Formula	Symmetry	Case	Functional	Result	observed
Fe2Rh3Pd2	Cmmm	-	r²SCAN	E_hull 108 meV per atom; atomisation energy per atom 4.88 eV/atom; total density of states (TDOS) at EF 0.93 per eV per atom; unrenormalised electronic heat capacity coefficient 15.33 mJ/(mol K²); theoretical density 10.73 g cm⁻³	-
CoIrNiAl	Pmmm	-	PBEsol+DMFT	electronic specific heat coefficient 22.076 mJ/(mol K²)	-
Ir3PdCu2	P4mm	-	PBEsol+DMFT	electronic specific heat coefficient 15.150 mJ/(mol K²)	-
Pd2PtSn2	Cmc21	-	r²SCAN	E_hull 79 meV per atom; atomisation energy per atom 4.56 eV/atom; total density of states (TDOS) at EF 0.34 per eV per atom; unrenormalised electronic heat capacity coefficient 4.00 mJ/(mol K²); theoretical density 11.96 g cm⁻³; formation energy with SOC -0.459 eV/atom	-
VS	Cm	-	PBEsol+DMFT	electronic specific heat coefficient 2.638 mJ/(mol K²)	-
MgAuZn11	C2/m	-	r²SCAN	E_hull 52 meV per atom; atomisation energy per atom 1.69 eV/atom; total density of states (TDOS) at EF 0.28 per eV per atom; unrenormalised electronic heat capacity coefficient 8.5 mJ/(mol K²); theoretical density 7.79 g cm⁻³; formation energy with SOC -0.050 eV/atom	-
(001) VW2Si6 surface	C222	6.4 Å thick	PBEsol+DMFT	electronic specific heat coefficient 12.879 mJ/(mol K²)	-
VFe2Pt2	C2/m	under uniaxial strain of -1% in the [010] direction	PBEsol+DMFT	electronic specific heat coefficient 51.45 mJ/(mol K²)	-
Fe2RuGe	Pmmm	-	r²SCAN	E_hull 98 meV per atom; atomisation energy per atom 4.95 eV/atom; total density of states (TDOS) at EF 0.46 per eV per atom; unrenormalised electronic heat capacity coefficient 4.36 mJ/(mol K²); theoretical density 9.26 g cm⁻³	-
CoPtSn4	R-3m	-	r²SCAN	E_hull 14 meV per atom; atomisation energy per atom 4.11 eV/atom; total density of states (TDOS) at EF 0.25 per eV per atom; unrenormalised electronic heat capacity coefficient 3.48 mJ/(mol K²); theoretical density 9.66 g cm⁻³; formation energy with SOC -0.194 eV/atom	-
Ta4Co2N	Fd-3m	-	r²SCAN	50 K vibrational entropy 16.1 J/(mol K); 100 K vibrational entropy 64.4 J/(mol K); 200 K vibrational entropy 148.4 J/(mol K); 298 K vibrational entropy 207.9 J/(mol K); 600 K vibrational entropy 322.0 J/(mol K); 1000 K vibrational entropy 409.5 J/(mol K)	-
SrAlSn3	I4mm	-	r²SCAN	E_hull 102 meV per atom; atomisation energy per atom 3.29 eV/atom; total density of states (TDOS) at EF 0.32 per eV per atom; unrenormalised electronic heat capacity coefficient 3.80 mJ/(mol K²); theoretical density 5.45 g cm⁻³; formation energy with SOC -0.260 eV/atom	-
Ba8InSn2	Immm	-	r²SCAN	E_hull 97 meV per atom; atomisation energy per atom 2.74 eV/atom; total density of states (TDOS) at EF 0.44 per eV per atom; unrenormalised electronic heat capacity coefficient 11.3 mJ/(mol K²); theoretical density 4.94 g cm⁻³; formation energy with SOC -0.451 eV/atom	-
A15 Ti3Ir	Pm-3n	+1.2% (001) biaxial strain	PBEsol+DMFT	electronic specific heat coefficient 15.564 mJ/(mol K²)	Ti3Ir (Pm-3n): Sommerfeld coefficient 22.48 mJ/(mol K²) (from the heat capacity, on a polycrystal)
W4V2CN	P-3m1	-	PBEsol+DMFT	electronic specific heat coefficient 18.112 mJ/(mol K²)	-
Sc3InO	Pm-3m	-	r2SCAN, harmonic, at constant volume	harmonic vibrational heat capacity at 298 K calculated with r2SCAN 111.5 J/(mol K)	-